First-principles data

Within r²SCAN with HSE06 band edges, a substitutional aluminum impurity at the zirconium site in HfZrO4 [#2] is found to have a 300 K emission peak width (FWHM) for capture of a CBM electron by the 0 charge state of 0.69 eV.
the Ni3Ga2As (101) surface [#62] (non-spin-polarized) was studied in DFT (PBEsol), where its workfunction equals 4.64 eV.
the CsKZnSn (010) surface [#40] (12.3 Å slab) was studied in HSE03+SOC, where its surface electron affinity χ equals 2.29 eV.
Ca2Co(CN)2 [#72] was studied in r2SCAN meta-GGA, where its μ_0M_s equals 0.038 T and its DOS spin polarization at E_F equals -14 %.
Within r²SCAN+rVV10 with HSE06 band edges, a film of rock-salt CdO(100) on cubic RbBr(100) is found to have a VBO (CdO − RbBr) of 1.82 eV and a CBO (CdO − RbBr) of -2.67 eV.
NpOBr [P4/nmm] was studied in r²SCAN+rVV10, where its effective mass of electrons in the (001) plane equals 3.6 m_0 and its electron effective mass along c equals 25 m_0.
Nb2Ga [#140] was studied in r2SCAN meta-GGA, where its reflectivity for light of wavelength 450 nm equals 54 %, its reflectivity for light of wavelength 550 nm equals 55 %, its reflectivity for light of wavelength 633 nm equals 57 % and its reflectivity for light of wavelength 650 nm equals 58 %.
Within a hybrid's calculation of manganese's light (HSE06 ΔSCF on r²SCAN+U's structure, scaled to measurement), Li2ZnF4 [#227] is found to have a Mn²⁺ emission energy of 2.52 eV.
Within r²SCAN+U, Ca2VF8 [#12] is found to have an elastic stiffness constant C44 of 26.3 GPa, an elastic stiffness constant C55 of 55.4 GPa, an elastic stiffness constant C66 of 13.8 GPa, an elastic stiffness constant C15 of -4.3 GPa, an elastic stiffness constant C25 of 14.2 GPa and an elastic stiffness constant C35 of 2.8 GPa.
the trirutile ZnSb2O6(100)/cubic PbTe(100) interface was studied in r²SCAN+rVV10, where its work of separation per unit area equals 0.724 J/m², its smallest cross-interface atomic separation equals 2.37 Å and its potential step due to the interface dipole equals 1.50 eV.
Within r2SCAN meta-GGA, LaPS [Pnma] is found to have a B_0 of 73 GPa.
Within r²SCAN+U shifted to the HSE06 gap, BaMnTeO6 [#149] is found to have a refractive index extrapolated to infinite wavelength of 1.97, an optical dielectric constant of 3.87, a 589 nm refractive index of 2.03, a birefringence in the long-wavelength limit of 0.102, a birefringence at a wavelength of 589 nm of 0.123 and an Abbe number V_d of 22.
A neutral osmium vacancy defect in ZrOsP [#189] (osmium-rich environment) was studied in r2SCAN meta-GGA, where its unrelaxed defect formation energy equals 1.07 eV and its variation of the total magnetic moment equals 0.0 Bohr magnetons.
Bi4InTe7 [P-3m1] was studied in r²SCAN+rVV10, where its bare Drude plasma energy equals 1.13 eV, its lowest bare plasma energy over all polarisations equals 0.77 eV, its lowest-energy plasmon equals 16.19 eV, its onset of interband transitions equals 0.65 eV, its solar absorptance of an opaque sample equals 40 % and its VLT (10 nm film) equals 8 %.
Sr4Nb3O10(PO4) [P1] was studied in r²SCAN shifted to the HSE06 gap, where its direct optical absorption onset E_onset at 1 μm⁻¹ equals 4.23 eV, its computed onset energy in excess of the band gap E_g equals 0.66 eV, its direct optical absorption onset E_onset at 10 μm⁻¹ equals 5.29 eV, its coefficient of direct absorption for 589 nm light equals 0.00 per μm and its photovoltaic efficiency limit of a 0.5 μm film from direct optical transitions equals 0.0 %.
the rock salt LiBr (100) surface was studied in r2SCAN meta-GGA, where its surface energy per unit area equals 0.16 J/m².
Within DFT (PBEsol), the Na2Li2CaBi2 (11-20) surface [#166] (4.9 Å slab) is found to have a surface energy per unit area of 0.48 J/m².
Within r²SCAN+rVV10, C12H28N6NiS2 [P-1] is found to have a m_e* (DOS) of 11 m_0, an effective DOS N_c (T = 300 K) of 9.6e+20 per cm³, an energy separation to the next conduction band of the same spin of 0.44 eV, a separation between the spin-up and spin-down conduction band minima of 1.84 eV, an effective hole mass of 4.5 m_0 and a hole DOS mass m_dh of 3.8 m_0.
Within rVV10, GeBiTe2Se [#5] (biaxial ε_∥ = +0.5%, (001) plane) is found to have an E_strain of 0.327 meV per atom and an avg. in-plane stress (+ = tension) of 0.316 GPa.
Within DFT-LDA, CaPdAg4 [#216] (biaxial ε_∥ = +0.5%, (111) plane) is found to have a DOS within ~0.2 eV of E_F of 0.271 states/eV per atom.
Within r²SCAN+U, Fe15O16 [#1] is found to have a shear modulus μ of 53.8 GPa, an E of 144 GPa, a Poisson's coefficient ν of 0.34, a crystallographic density D_x of 5.50 g/cm³, a bulk modulus −V(∂P/∂V) of 151 GPa and a universal anisotropy index A^U of 0.16.
Rb3U2PuO9 [#164] was studied in HSE06 hybrid DFT, where its computed E_g (direct) equals 1.46 eV.
Al2Te4O11 [#14] was studied in r²SCAN+SOC, where its energy separation of the spin-split valence bands equals 0.00 meV, its valence-band spin-splitting coefficient α equals 0.00 eV Å, its conduction band spin-splitting energy equals 0.00 meV and its conduction-band spin-splitting constant α equals 0.00 eV Å.
Nb2Ni4Zn3 [#164] was studied in r2SCAN meta-GGA, where its g(E_F) equals 0.72 per eV per atom.
LiAlSi [#216] (T/K = 600) was studied in r2SCAN meta-GGA, where its cutoff frequency for 50% of the phonon heat transport in 100 nm grains equals 160 1/cm and its cutoff frequency for 90% of the phonon heat transport in 100 nm grains equals 271 1/cm.
Within r²SCAN+rVV10 with HSE06 band edges, interstitial Ba in BaGa2Se4 [Cccm] (in the growth that favours it most) (remark: further charges may be stable) is found to have a formation energy at the VBM for charge state +2 of -2.26 eV.
Ti5As3N [#193] was studied in r2SCAN meta-GGA, where its number of 3d electrons per titanium atom in filled states equals 2.9, its normalized first moment of the occupied Ti 3d projected density of states about E_F equals -2.33 eV, its number of 4s electrons per arsenic atom in filled states equals 1.5, its normalized first moment of the occupied As 4s projected density of states about E_F equals -12.38 eV, its number of 4p electrons per arsenic atom in filled states equals 3.7 and its normalized first moment of the occupied As 4p projected density of states about E_F equals -4.51 eV.
La2Au4GaAl3 [#115] was studied in r2SCAN meta-GGA, where its mean net atomic charge of La from Bader analysis equals 1.61 e, its mean net atomic charge of Au from Bader analysis equals -2.06 e, its mean net atomic charge of Ga from Bader analysis equals 0.26 e and its mean net atomic charge of Al from Bader analysis equals 1.59 e.
Pd4Pt5Zn2 [#12] was studied in r2SCAN meta-GGA, where its plasma energy equals 3.96 eV, its square root of the mean-square Fermi velocity equals 2.80 ×10⁵ m/s, its product of resistivity and mean free path equals 10.3 ×10⁻¹⁶ Ω m², its smallest intraband plasma frequency equals 2.77 eV, its ħω_p (max) equals 5.42 eV and its resistivity × MFP along the best axis equals 6.04 ×10⁻¹⁶ Ω m².
TiV5W6 [#71] was studied in r2SCAN meta-GGA, where its reflectivity for light of wavelength 450 nm equals 54 %, its reflectivity for light of wavelength 550 nm equals 56 %, its reflectivity for light of wavelength 633 nm equals 56 % and its reflectivity for light of wavelength 650 nm equals 56 %.
Ni2GaO2(BO3) ludwigite was studied in r²SCAN+U, where its volume equals 9.3 Å3/atom. Measurements on it find a volume of 9.27 Å³/atom (diffraction).
Within r2SCAN meta-GGA, Ag2CdZn3Ga2S8 [P1] (remark: signs depend on the cell's orientation) is found to have a piezoelectric stress constant (e31) of -0.02 C m⁻², a piezoelectric stress constant (e32) of 0.02 C m⁻², a piezoelectric stress constant (e33) of 0.00 C m⁻², a piezoelectric stress constant (e34) of -0.06 C m⁻², a piezoelectric stress constant (e35) of -0.13 C m⁻² and a piezoelectric stress constant (e36) of -0.01 C m⁻².